Computed values

compound  space group  system  experiment  functional  remark  result
LiNaSe  Pnma, no. 62  -  -  r²SCAN  -  Se 4p orbital occupancy per atom 5.4; mean energy of the filled selenium 4p states measured from the valence band edge -1.26 eV
Co5Ni4  I4/mmm, no. 139  -  -  r²SCAN  -  ΔH_f 0.00 eV/atom
Sc3AlO  Pmmm  -  -  r²SCAN  -  calculated electronic band gap 0.00 eV
MgPb3SnS5  R3m  -1.2% uniaxial strain along [0001]  -  PBEsol  -  cell volume per atom 23.6 Å3/atom
Hg3CdS4  I-42m  La on Hg's site, site 4d at 0 0.5 0.25  -  r2SCAN+rVV10 with HSE06 band edges  -  (+/0) defect level above the top of the valence band 0.82 eV; (+/0) defect level below the bottom of the conduction band 0.00 eV
B4Fe2Mo(001)  Immm, no. 71  terminated by Fe over B  -  r²SCAN  -  electron work function 4.21 eV
CdZn2STe2  I-4m2  -  -  PBEsol  doubtful  ε(0) 11.8
Ag2F6MgPd  C2/m, no. 12  -  -  r²SCAN  elastically unstable  ρ_calc 5.80 g/cm³
F9K3Na2Tl  P-3m1, no. 164  -  -  r²SCAN  -  magnetic moment 0.07 μB per atom
As3Sc10Si3  P-62m, no. 189  -  -  r²SCAN  -  bulk modulus 94 GPa
RbCuUS4  P-1  -  -  r2SCAN shifted to the HSE06 gap  -  refractive index at 589 nm in a direction 32° from the b axis 2.71; index of refraction at 589 nm for light polarized 15° from the c-axis 3.46; index of refraction at 589 nm along a principal axis tilted 9° from a 3.63
Ba8O2Pd  C2/m, no. 12  -  -  r2SCAN+rVV10  -  Ba 5p orbital occupancy per atom 5.9; normalized first moment of the occupied Ba 5p projected density of states about E_F -14.33 eV; Pd 4d orbital occupancy per atom 9.7; normalized first moment of the occupied Pd 4d projected density of states about E_F -2.95 eV; O 2p orbital occupancy per atom 5.3; normalized first moment of the occupied O 2p projected density of states about E_F -3.93 eV
CMgN2  R-3m, no. 166  point defect v_N, growth conditions giving the lowest defect formation energy  -  r2SCAN with HSE06 band edges  further charges may be stable  formation energy in the +1 charge state with the Fermi level at the valence band maximum -0.98 eV; formation energy in the 0 charge state with the Fermi level at the valence band maximum 2.98 eV
F6Li2Pt  P4_2/mnm, no. 136  -  -  r²SCAN  -  closest Pt–F contact distance 1.94 Å; closest Li–F contact distance 1.99 Å
AsSeU  P4/nmm, no. 129  -  saturation moment per atom = 0.43 μB (4.2 K, spontaneous moment from easy-axis magnetisation)  AM05  -  magnetic moment 0.73 μB per atom
Te4TiZn2  I-42m, no. 121  -  -  PET-OMAD-S (machine-learned potential)  without LO-TO splitting  highest-frequency Γ mode without LO–TO splitting 285 cm^-1